Q: What does r2SCAN with HSE06 band edges give for a substitutional titanium impurity at the tantalum site (Ti_Ta) in In1 O6 Sr2 Ta1 in I4/m (in the growth that favours it most) (remark: further charges may be stable; The perfect crystal gains by a distortion that a defect or a carrier set off in another calculation, so it is probably unstable at 0 K, and these numbers are for the undistorted form)?
A: The defect formation energy at mid-gap is -0.29 eV.

Q: What does r2SCAN give for BaAg6Sn2 in P4/mmm?
A: The 5p orbital population per Sn atom (occupied states) is 3.4 and the centroid of the occupied Sn 5p PDOS (EF = 0) is -2.44 eV.

Q: What does r2SCAN give for Co2 Sb2 Ta1 V1 in P-4m2 (remark: without LO-TO splitting)?
A: The top zone-centre optical mode is 267 1/cm.

Task: estimate the r2SCAN result for Pt1 V2 in Fmmm.
Answer: V 3d PDOS at EF (states/eV/V atom) 1.25 and Pt 5d PDOS at EF (states/eV/Pt atom) 0.26

Task: estimate the PBEsol result for HfZrRuZn in I4/mmm.
Answer: minimum optical phonon frequency ω_min at the Γ point (imaginary modes negative) 93.49 1/cm

Q: What does r2SCAN give for alpha-rubidium azide in I4/mcm?
A: The hole effective mass in the ab plane is 1.7 m₀ and the hole mass parallel to the c-axis is 19 m₀.

Task: estimate the r2SCAN result for Eu1 Pt1 Sb1 in Pnma.
Answer: ΔEf -1.14 eV/atom

Q: What does r2SCAN+U give for Fe1 Mg1 O3 in R-3?
A: The hull distance is 105 meV/atom and the ρ is 4.26 g cm⁻³.

Task: estimate the r2SCAN result for P1 S5 Sc5 in C2/m.
Answer: Sc–S nearest-neighbor distance 2.53 Å and Sc–P nearest-neighbor distance 2.57 Å

Task: estimate the r2SCAN+rVV10 result for K3 Nb1 S4 in Pnma.
Answer: mean atomic volume 28.6 Å^3/atom

Task: estimate the r2SCAN result for Sm3AuO6 in P-1.
Answer: total (electronic + ionic) dielectric constant 17.0

Task: estimate the HSE06 + spin-orbit coupling result for Ge3 La4 in I-43d.
Answer: Seebeck coefficient S of the undoped material at 300 K -25 uV/K, Seebeck coefficient S of the undoped material at 600 K 18 uV/K and Seebeck coefficient S of the undoped material at 900 K 36 uV/K

Q: What does HSE06 give for CuNiS2 in P-4m2?
A: The calculated direct gap Eg^dir is 0.42 eV.

Q: What does r2SCAN give for Bi1 Sb2 Sc4 in I-42d?
A: The Sc local moment is 0.49 Bohr magnetons, the Bi local moment is -0.05 Bohr magnetons and the Sb local moment is -0.06 Bohr magnetons.

Q: What does r2SCAN give for As1 Ga2 In2 Sb3 in Pm?
A: The mean atomic volume is 30.4 Å^3/atom.

Q: What does r2SCAN+D4 give for beta-gallium(II) sulfide in P63/mmc (+1.5% uniaxial strain along [11-20])?
A: The calculated direct gap Eg,dir is 2.115 eV.
In the lab, unstrained GaS (P63/mmc) shows a smallest direct gap of 3.05 eV.

Q: What does r2SCAN+U+rVV10 give for MnTiF6·6H2O in R-3?
A: The density of states effective mass for electrons is 36 m₀, the conduction-band effective DOS at 300 K is 5.3e+21 cm^-3, the gap to the next-higher conduction band in the same spin channel is 0.00 eV, the spin splitting between the conduction band edges is 0.01 eV, the hole DOS effective mass is 23 m₀ and the valence band effective density of states Nv at 300 K is 2.7e+21 cm^-3.

Task: estimate the r2SCAN+rVV10 result for Lu3 S2 Se2 in C2/m.
Answer: ΔEf -2.17 eV/atom

Q: What does r2SCAN+rVV10 give for NiPSe3 (nickel phosphorus triselenide) in R-3?
A: The magnetic moment is 0.00 μB/atom.

Task: estimate the r2SCAN+rVV10 result for cubic V3Sn (100) with a MAX-phase Ti2GaN (0001) overlayer.
Answer: separation work 4.30 J m⁻², shortest distance across the interface 2.73 Å and contact potential difference 0.47 eV

Q: What does r2SCAN give for Ga1 Ni1 Sr1 Zn1 in R3m?
A: The Sr 4d PDOS at EF (states/eV/Sr atom) is 0.46, the Ni 3d PDOS at EF (states/eV/Ni atom) is 0.49, the Zn 3d PDOS at EF (states/eV/Zn atom) is 0.012, the Ga 4s PDOS at EF (states/eV/Ga atom) is 0.030 and the Ga 4p PDOS at EF (states/eV/Ga atom) is 0.49.

Q: What does PET-MAD-S 1.6 (machine-learned potential) give for a substitutional palladium impurity at the gold site (Pd_Au) (site 2 of 2) in Au2 Rh1 Sc1 in I-4m2 (1 in 16)?
A: The substitution energy is -0.18 eV.

Task: estimate the r2SCAN result for Cu1 La1 N1 Si1 in P4/nmm.
Answer: L* value 65, color coordinate a* 8, yellowness (b*) 7 and CIE 1976 a,b chroma 11

Q: What does r2SCAN+rVV10 give for Ca1 Po4 Y2 in P2/m?
A: The magnetic moment is 0.00 μB/atom.